DFT results

At the r2SCAN + spin-orbit coupling level, hole transport in Ca1 La1 N1 O1 (P4/mmm, tetragonal) (remark: The undoped crystal's own electrons and holes change the coefficient by 10 μV/K or more up to 10¹⁹ per cm³ at 600 K and up to 10²⁰ at 900 K, and the second set's often at heavier doping and lower temperature too. Those values, of which some even have their sign reversed, hang on the gap, and on giving electrons and holes the same relaxation time. r2SCAN usually makes a gap too narrow. HSE06 gives these bands a gap of 0.90 eV) shows a Seebeck coefficient at 300 K (doping 1e+18 per cm³) of 450 μV/K, a Seebeck coefficient at 300 K (doping 1e+19 per cm³) of 263 μV/K, a Seebeck coefficient at 300 K (doping 1e+20 per cm³) of 116 μV/K and a Seebeck coefficient at 300 K (doping 1e+21 per cm³) of 46 μV/K.
At the vdW-DF-cx level, double perovskite Sr₂NiWO₆ (I4/m, tetragonal) (-1% uniaxial strain along [001]) shows a largest spin moment on one atom of 1.563 μB. Experimentally, unstrained Sr2NiWO6 (tetragonal B-site ordered double perovskite, I4/m) has an ordered moment of 1.9 μB (for Ni, 1.5 K, neutron powder diffraction).
At the r2SCAN level, La6 N3 S2 Se1 (C2/m, monoclinic) shows a width of hyperbolic range of 0.00 eV and a mean interband ε2 from 800 to 2500 nm of 10.
At the r2SCAN+U level, a disordered solid solution of MoₓMn₁₋ₓO₂ (x = 0.5) (P4₂/mnm, tetragonal) shows a volume of 11 Å³ per atom.
According to r2SCAN, Mo2 O7 Y2 (Fd3̄m, cubic) has a least plasma energy over polarisations of 1.50 eV, a ratio of the second-greatest to the greatest of the three principal plasma energies of 1, a share of sunlight that a flat surface absorbs of 80 %, a transmittance of daylight through a film 10 nm thick of 97 %, a plasmonic quality −ε1/ε2 at 633 nm of 0.00 and a reflectance at 633 nm of 8 %.
According to r2SCAN with HSE06 band edges, Sr2(CN2)Cl2 (C2/m) (remark: only lower bounds) has a p type limit above valence band of 2.05 eV and a n type limit below conduction band of 0.34 eV.
According to r2SCAN, Sn (Fm3̄m, cubic) has a volume of 27 Å³ per atom. When Sn (I41/amd) is measured, the volume is 27.06 Å³/atom (298 K, diffraction).
According to r2SCAN+rVV10, Br2 I3 Tl5 (C2/m, monoclinic) has a hole mass (along b) of 0.40 m_e, a hole mass (at 6° from c) of 0.44 m_e and a hole mass (at 6° from the normal to the bc plane) of 0.45 m_e.
According to HSEsol, As2 Mg2 O7 (Fd3̄m, cubic) has a formation energy of -1.9 eV per atom.
At the HSE06 level, Al1 Pd1 Rh1 Zr1 (F4̄3m, cubic) shows a density of states within about 0.2 eV of the Fermi level of 0.530 states/eV per atom and a mean Fermi velocity of 5.187 10⁵ m/s.
At the r2SCAN level, LaPt2Sn2 (P21/m) shows a resistivity times mean free path along worst axis of 31.4 ×10⁻¹⁶ Ω m².
According to r2SCAN, K2 O6 Tc1 U1 (Fm3̄m, cubic) has a sizes of spin moments (with spin-orbit coupling, Tc) of 1.57 μB.